[r²SCAN shifted to the HSE06 gap] CsF₆NaRu in P312: static index of refraction (electronic only) = 1.47, high-frequency relative permittivity = 2.16, refractive index n (λ = 589 nm) = 1.49, birefringence in the long-wavelength limit = 0.006, birefringence at 589 nm = 0.009, photon energy at which the direct absorption coefficient reaches 1 μm⁻¹ = 2.53 eV
[DFT (r2SCAN)] CoIn₂ in Fddd, [001] axis strained uniaxially by +0.75%: unit-cell parameter a = 5.147 Å, cell length b = 9.477 Å, unit cell dimension c = 17.82 Å, theoretical density = 8.821 g cm⁻³, mean nearest-neighbour distance = 2.659 Å, distance from cobalt to the closest atom in its first coordination shell = 2.656 Å; vs lab value: CoIn2 (Fddd): a = 5.3, b = 9.405, c = 17.858 Å (295 K, X-ray diffraction, on the paper's own axes); unstrained CoIn2 (CuMg2 type, Fddd): density = 8.68 g/cm³
[OFR2] skutterudite RhSb₃: unit-cell parameter a = 9.252 Å; vs lab value: a = 9.232 Å (skutterudite, 298 K)
[PBEsol+SOC] Au₂In₃Mg₃Rh in P-62m: plasma frequency along the a axis = 5.2 eV, plasma frequency ωp along c = 4.1 eV
[r²SCAN+rVV10 shifted to the HSE06 gap] BrCl₅Cs₂Os in I4mm: computed blueshift of the absorption onset from the bandgap = 0.18 eV, photon energy at which the direct absorption coefficient reaches 10 μm⁻¹ = 1.74 eV, α_dir(589 nm) = 0.068 per μm, photovoltaic efficiency limit of a 0.5 μm film from direct optical transitions = 14.5 %
[hybrid DFT (HSE06)] AsO₄Ru in I4₁md: computed band gap = 0.00 eV
[r²SCAN+rVV10 with HSE06 band edges] film of Zn₂PN₃ (100) on LaGaO₃ (110): VBO (film relative to the substrate) = 2.42 eV, CBO (film relative to the substrate) = 1.13 eV
[DFT (r2SCAN)] (101) Co₅Ga₄Mg surface in P4/mmm, thickness t = 11.2 Å (remark: doubtful): computed band gap = 0.00 eV